First-principles data

compound & space group & measured & theory & remark & result \\
\hline
MnTiF6 & R-3 & MnTiF6 (VF3 type, R-3c): density 3.09 g/cm³ (powder, X-ray density) & r2SCAN+U & - & E above hull 0.0 meV/atom; ρ 3.21 g/cc \\
rhombohedral Ca1 O8 P2 Sr2 & R-3m & - & r2SCAN meta-GGA & - & E above hull 14 meV/atom; E$_{coh}$ per atom 5.85 eV per atom; ρ 4.18 g/cc \\
CsRb(O2)Cl & Cm & - & r2SCAN+rVV10 & - & E above hull 28 meV/atom; E$_{coh}$ per atom 3.23 eV per atom; ρ 3.34 g/cc \\
triclinic Ba2 O18 Pt7 & P-1 & - & r2SCAN meta-GGA & - & E above hull 0.0 meV/atom; E$_{coh}$ per atom 4.54 eV per atom; ρ 9.77 g/cc; formation energy per atom including spin-orbit coupling -1.050 eV per atom \\
rhombohedral Ba1 Cl18 Nb6 Y1 & R3 & - & r2SCAN meta-GGA & - & E above hull 17 meV/atom; E$_{coh}$ per atom 4.45 eV per atom; ρ 3.70 g/cc \\
ZnNpF6 & Fm-3m & - & r2SCAN+U & - & E above hull 49 meV/atom; ρ 4.71 g/cc \\
PdTeO4 & Pbcn & - & r2SCAN meta-GGA & - & E above hull 68 meV/atom; E$_{coh}$ per atom 3.70 eV per atom; ρ 6.86 g/cc; formation energy per atom including spin-orbit coupling -0.737 eV per atom \\
triclinic Ag2 Cl8 Rb1 V1 & P-1 & - & r2SCAN+rVV10 & - & E above hull 50 meV/atom; E$_{coh}$ per atom 3.13 eV per atom; ρ 3.61 g/cc \\
tetragonal Al2 Ce1 Pd2 & P4/nmm & - & r2SCAN meta-GGA & One compound that might be among its lowest competing phases, CePdAl (from the Materials Project, space group Pmmn, with 42 atoms in its primitive cell), went uncalculated, so the energy above the hull may be too low & E above hull 5 meV/atom \\
monoclinic barium metaphosphate & P2$_1$/c & BaP2O6 (amorphous): density 3.66 g/cm³ (melt-quenched glass) & r2SCAN meta-GGA & - & E above hull 0.0 meV/atom; E$_{coh}$ per atom 5.61 eV per atom; ρ 3.88 g/cc \\
orthorhombic C$_{10}$H$_{10}$CdCl$_2$N$_2$S$_2$ & Fdd2 & - & r2SCAN+rVV10 & - & E above hull 205 meV/atom; E$_{coh}$ per atom 4.64 eV per atom; ρ 1.96 g/cc \\
C20H14Cl6Hg3N4 & P-1 & - & r2SCAN+rVV10 & - & E above hull 275 meV/atom; E$_{coh}$ per atom 4.72 eV per atom; ρ 3.00 g/cc; formation energy per atom including spin-orbit coupling -0.119 eV per atom \\
monoclinic Ag3 P4 S12 Tl5 & C2/c & - & r2SCAN+rVV10 & - & E above hull 0.0 meV/atom; E$_{coh}$ per atom 3.44 eV per atom; ρ 5.37 g/cc; formation energy per atom including spin-orbit coupling -0.387 eV per atom \\
rhombohedral ordered Mg$_{0.5}$Hg$_{0.5}$F$_3$ & R-3 & - & r2SCAN meta-GGA & - & E above hull 103 meV/atom; E$_{coh}$ per atom 2.93 eV per atom; ρ 5.39 g/cc; formation energy per atom including spin-orbit coupling -2.016 eV per atom \\
CsNaTlBr3 & P21/m & - & r2SCAN+rVV10 & - & E above hull 60 meV/atom; E$_{coh}$ per atom 3.00 eV per atom; ρ 4.72 g/cc; formation energy per atom including spin-orbit coupling -1.515 eV per atom \\
cubic Ag1 Cl6 Cs2 Lu1 & Fm-3m & - & r2SCAN+rVV10 & - & E above hull 0.0 meV/atom; E$_{coh}$ per atom 3.93 eV per atom; ρ 4.33 g/cc \\